monoclinic Ag1 Mg1 Pd3 (space group C2/c, #15)
functional: r²SCAN
imaginary dielectric function ε2 (interband only) at 3 eV: 9.9
imaginary dielectric function ε2 (interband only) at 5 eV: 4.7

monoclinic Cd1 Hg1 Se2 Te2 Zn2 (space group C2, #5)
functional: SevenNet-0+D3(BJ) (machine-learned potential)
formation enthalpy: -0.40 eV atom⁻¹

hexagonal Ag1 La1 Pb1 (space group P6_3mc, #186)
functional: r²SCAN
formation enthalpy: -0.62 eV atom⁻¹

hexagonal Ir3 Zn1 (space group P-6m2, #187)
functional: GGA-PBEsol
density of states within about 0.4 eV of the Fermi energy: 0.962 states/eV per atom

rhombohedral Cl6 Ga1 Tl2 Y1 (space group R-3, #148)
functional: r²SCAN
r2SCAN band gap before spin-orbit correction: 3.12 eV

tetragonal Ga1 In1 Se4 Zn1 (space group I-4, #82), conduction electrons
functional: r²SCAN + SOC
(S²σ/τ)_max at T = 900 K subject to abs(S) ≥ 100 μV/K: 7.5 ×10¹⁰ W/(m K² s)

Sr4Cu2O7 (space group P21/c), at 600 K
functional: r²SCAN
κ_lat (a axis): 2.4 W m-1 K-1
lattice thermal conductivity κl in the b direction: 1.9 W m-1 K-1
κph ∥ c: 2.0 W m-1 K-1

MgPd8 (space group I4/mmm)
functional: r²SCAN
bulk modulus B: 168 GPa

elpasolite-type (NH4)2NaFeF6
functional: r²SCAN+U and HSE06
remark: has imaginary modes
electronic contribution to the dielectric constant: 2.13
optical index n: 1.46
Δn: 0.000
sub-gap reflectivity R: 0.035
αe: 10.1 Å³ per formula unit
highest polar LO phonon frequency: 3522 cm-1

(110) tetragonal Ga1 Pt1 Zr4 surface (space group P4/mcc, #124)
functional: r²SCAN
E_surf: 1.91 J/m²

monoclinic Ca1 O2 (space group C2/c, #15)
functional: r²SCAN
one-dimensional r.m.s. amplitude of vibration of calcium atoms at 0 K: 0.046 Å
one-dimensional r.m.s. amplitude of vibration of oxygen atoms at 0 K: 0.060 Å

Rb4HfO4 (space group P-1)
functional: r²SCAN
C45: -0.3 GPa
C46: 0.9 GPa
C56: -0.6 GPa

Zr6ZnGa (space group Pm-3), (221) surface
functional: r²SCAN
E_surf: 1.82 J/m²

TiS2 (space group R-3m), S and Ti on each other's sites, charge: 0
functional: r²SCAN+rVV10
remark: ends as another defect, in which an exchanged atom lies far from the site that it was given
site-exchange energy for two neighboring atoms: 5.36 eV

cubic ordered ZnTe0.25Se0.75 (space group P-43m, #215), Zn 2p3/2 core level
functional: HSE
core-level-to-VBM binding energy difference: 1018.45 eV

monoclinic Eu2 F8 Ra1 (space group C2/m, #12)
functional: r²SCAN
absolute local spin moment on Eu including SOC: 5.87 μ_B

monoclinic Pb4 S5 Se2 Sn3 (space group Cm, #8)
functional: HSE
computed maximum gap around the Fermi energy: 0.283 eV
computed HOMO-LUMO energy gap ΔEHL: 0.283 eV

gamma′-GaSe
functional: r²SCAN + SOC
undoped Seebeck coefficient at 900 K: -226 uV/K

rhombohedral Ce1 K3 Sc3 Se8 (space group R-3m, #166)
functional: HSE
computed min. direct gap: 1.95 eV
computed Eg (with SOC): 1.68 eV
computed lowest direct energy gap with spin–orbit effects: 1.79 eV

tetragonal ordered Cd0.2Zn0.8O (space group I-4m2, #119), Zn self-interstitial, growth conditions giving the lowest defect formation energy
functional: r²SCAN with HSE06 band edges
remark: further charges may be stable
charge-state 0 formation energy (EF at the VB maximum): 2.20 eV

AgScO2 (space group P63/mmc)
functional: HSE
computed Eg: 3.58 eV
measured: AgScO2 (R-3m): optical gap = 3.8 eV (powder, diffuse reflectance)

rock-salt MgO, interstitial Sb (Sb_{i}) diffusion, q = +5
functional: HSE
remark: 1 of the search's elastic bands or relaxations gave no result, which could hide a lower path; In r2SCAN another form that isn't compact lies up to 0.5 eV below the one that the barrier counts from
energy barrier for three-dimensional migration: 3.86 eV

BiCoO(AsO4) (space group P-1)
functional: r²SCAN+U and HSE06
highest polar LO phonon frequency: 879 cm-1

HfGeS (space group P4/nmm), (100) surface, 7.2 Å film
functional: r²SCAN
remark: doubtful
electron work function: 4.58 eV

monoclinic Ca1 N1 O2 Ta1 (space group P2_1/c, #14)
functional: r²SCAN
average partial charge on calcium by Bader partitioning: 1.57 e
average partial charge on tantalum by Bader partitioning: 2.86 e
average partial charge on oxygen by Bader partitioning: -1.36 e
average partial charge on nitrogen by Bader partitioning: -1.70 e

tetragonal O6 Sc2 Sr3 (space group I4/mmm, #139)
functional: r²SCAN
dimensionless Fröhlich coupling strength for electrons: 5.16
electron polaron binding energy: 292 meV
Fröhlich coupling constant α for holes: 4.98
Eb (hole polaron): 280 meV
mean longitudinal optical phonon energy: 52 meV

HfNiP (space group P-6m2)
functional: r²SCAN
R at λ = 450 nm: 43 %
R at λ = 550 nm: 39 %
R at λ = 633 nm: 42 %
R at λ = 650 nm: 45 %

rhombohedral K2 Mo9 S11 (space group R-3c, #167)
functional: r²SCAN
volume: 20.6 Å^3/atom
measured: volume = 20.29 Å³/atom (293 K, diffraction)

monoclinic Mg1 O5 Ta2 (space group C2, #5)
functional: r²SCAN
calculated density: 8.61 g/cc
ΔE vs. competing phases: 14 meV per atom
cohesive energy per atom: 6.94 eV atom⁻¹

cubic PrAlO3
functional: r²SCAN
average partial charge on praseodymium by Bader partitioning: 2.23 e
average partial charge on aluminum by Bader partitioning: 2.60 e
average partial charge on oxygen by Bader partitioning: -1.61 e

6H-SiC(0001) covered by lead
functional: r²SCAN with HSE06 band edges
remark: this method failed its lab check
n-type Schottky barrier height: 1.13 eV
p-type Schottky barrier height: 1.78 eV

tetragonal Mg3 Pd12 Sb1 (space group P4/mmm, #123)
functional: r²SCAN
electronic density of states N(EF) with SO coupling: 0.75 per eV per atom